Calculated properties

1. YGaO3 [C2/c], holes: HSE06+SOC highest power factor over relaxation time (300 K) 8.0 ×10¹⁰ W/(m K² s), highest power factor over relaxation time (600 K) 15 ×10¹⁰ W/(m K² s), highest power factor over relaxation time (900 K) 18 ×10¹⁰ W/(m K² s)
2. Mn2AlB2 MAB phase, +2.4% biaxial strain in the (100) plane: optPBE-vdW calculated band gap 0.0 eV [observed: unstrained Mn2AlB2 (Cmmm): band gap 0 eV (metallic, no gap)]
3. NaTl2AlBr6 [P-3m1]: r2SCAN+rVV10 volume 31 Å³/atom
4. PdPb2 [I4/mcm]: r2SCAN width of hyperbolic range 0.00 eV, mean interband ε2 from 800 to 2500 nm 51